Hf₇Ti₂Se (P6̄m2, No. 187) / r²SCAN / magnetization M: 0.00 μB per atom
RbB₃O₅ (Cc, No. 9) / r²SCAN / V/N: 12.3 Å3/atom [measured: RbB3O5 (P212121): volume 12.75 Å³/atom (diffraction)]
LiZr₂MoIn₂ (P4/mmm, No. 123) / a learned potential, on slabs that it relaxed and DFT didn't / ⟨γ⟩_Wulff (MLIP-relaxed slabs, not DFT-relaxed): 1.40 J m⁻² / area fraction of the dominant facet family in the Wulff shape (MLIP-relaxed slabs, no DFT relaxation): 36 % / equilibrium crystal shape (ECS) flatness (slabs relaxed by ML potential, not DFT): 1.61 / equilibrium morphology elongation (slabs optimised with an ML potential, not with DFT): 1 / Wulff particle sphericity Ψ (surface slabs relaxed by a machine-learning force field, not DFT): 0.91
HfOS (P3m1, No. 156) / r2SCAN+rVV10 / V/N: 16.9 Å3/atom
VTe₂, isolated sheet, bilayer, one layer rotated by 180°, Te directly above V / DFT-LDA (remark: doubtful) / average DOS within approximately ±0.2 eV of the Fermi level: 0.757 states/eV per atom / spin polarisation in the vicinity of the Fermi level: -8.13 %
SnGeO₃ (R3̄, No. 148) / vdW-DF3-opt2 / ΔE_f: -1.68 eV per atom
Ti₃Cu (Pm3̄n, No. 223) / GGA-PBE / magnetization M: 0.00 μB per atom
Li₅Fe₄As₄ (P4mm, No. 99) / r²SCAN / calculated energy gap: 0.34 eV
zinc blende BN, +2.4% axial strain in the [110] direction / GGA-PBEsol (remark: without LO-TO splitting) / maximum zone-center phonon frequency (no LO-TO splitting): 1056 cm⁻¹ [measured: unstrained BN (F-43m): highest zone-centre phonon 1054 cm⁻¹]
NaZrCl₄ (P1̄, No. 2) / the Bethe-Salpeter equation (on r2SCAN's bands) / BSE-calculated electron–hole binding energy of the lowest-lying spin-singlet exciton: 1.708 eV / singlet–triplet exchange splitting of the lowest exciton: 480.7 meV
Ba2ZnSi3 (P-6m2) / r2SCAN+rVV10 / V/N: 25.8 Å3/atom
RbSeO₂F (P3₁, No. 144), spin polarization neglected / r²SCAN / calculated E_g (direct): 3.77 eV